{"formula": "amorphous Zr17.3Hf9.4La8O65.3", "xc": "r2SCAN+rVV10", "remark": "a learned potential made the glass; this method failed its lab check; its conductivities tend to be low", "Allen-Feldman thermal conductivity (600 K) [W/(m K)]": 0.981}
{"formula": "Zr4FeRh3", "sg": "P4/mmm", "xc": "r2SCAN meta-GGA", "plasma frequency [eV]": 4.31, "rms Fermi velocity [×10⁵ m/s]": 4.33, "resistivity times mean free path [×10⁻¹⁶ Ω m²]": 12.3, "lowest plasma frequency [eV]": 1.78, "highest plasma frequency [eV]": 5.13, "resistivity times mean free path along best axis [×10⁻¹⁶ Ω m²]": 8.79}
{"formula": "CrVO4-type ferric orthophosphate", "observed": "bulk modulus 104 GPa (high-pressure neutron powder diffraction)", "xc": "r2SCAN+U", "gap slope with pressure [meV/GPa]": 0.1, "calculated gap slope with log volume [eV]": -0.01, "calculated least direct gap slope with log volume [eV]": -0.01, "log moment slope with log volume": 0.07, "hydrostatic bulk modulus [GPa]": 104}
{"formula": "rock-salt caesium chloride", "observed": "density 3.23 g/cm³ (halite type, high-temperature phase); CsCl (Pm-3m): cohesive energy 649 kJ/mol, or 3.36 eV per atom (enthalpy of atomization)", "xc": "r2SCAN+rVV10", "energy above hull [meV/atom]": 39, "cohesive energy [eV/atom]": 3.35, "density [g/cm³]": 3.37}